[r²SCAN] huanzalaite (MgO4W): bulk modulus = 149 GPa [measured: bulk modulus = 160 GPa (wolframite, powder, high-pressure x-ray diffraction)]
[r2SCAN+SOC] B3H11LiN in Cc, holes (remark: The holes are so heavy that they may hop rather than move in bands, which the calculation assumes): Seebeck coefficient at 300 K (doping 1e+18 per cm³) = 757 μV/K, Seebeck coefficient at 300 K (doping 1e+19 per cm³) = 559 μV/K, Seebeck coefficient at 300 K (doping 1e+20 per cm³) = 360 μV/K, Seebeck coefficient at 300 K (doping 1e+21 per cm³) = 159 μV/K
[r²SCAN] AsMn2Sb in P-6m2: largest atomic moment = 3.84 μB, magnetisation = 1.11 T, size of the spin polarisation at Fermi level = 5 %, lead of parallel spins over the best other order = 66 meV per magnetic atom
[r2SCAN+rVV10 shifted to the HSE06 gap] Al2Br8CsIn in R-3: refractive index at long wavelengths = 1.83, electronic permittivity = 3.34, refractive index at 589 nm = 1.87, birefringence at long wavelengths = 0.006, birefringence at 589 nm = 0.007, Abbe number = 24
[r²SCAN] GaPt6Ta in P4/mmm: volume = 15.3 Å³/atom
[r²SCAN] C2Nb4SbZn in P-6m2: electrons per atom (filled shells, Sb 5s) = 1.5, band centre from the Fermi level (filled shells, Sb 5s) = -10.41 eV, electrons per atom (filled shells, Sb 5p) = 3.4, band centre from the Fermi level (filled shells, Sb 5p) = -4.15 eV
[HSE] B2Mo2O9 in C2: computed band gap = 4.63 eV
[r2SCAN+rVV10] HgAsP in C2: nearest neighbours (P–P) = 2.25 Å, nearest neighbours (As–P) = 2.37 Å, nearest neighbours (Hg–Hg) = 2.79 Å
[r²SCAN] CdSe5Zn4 in P3m1: non-polar reference's energy above the crystal = 174 meV/atom
[r²SCAN] C4NbTa4 in I4/m: states at Fermi level with spin-orbit coupling = 0.34 per eV per atom, cohesive energy with spin-orbit coupling = 8.13 eV/atom
[WC] MgPt2Si2 in C2/m, (010) surface, 10.3 Å film: density of states within about 0.2 eV of the Fermi level = 0.377 states/eV per atom
[r2SCAN+rVV10] Bi3Te4 in Cmmm: computed band gap with spin-orbit coupling = 0.00 eV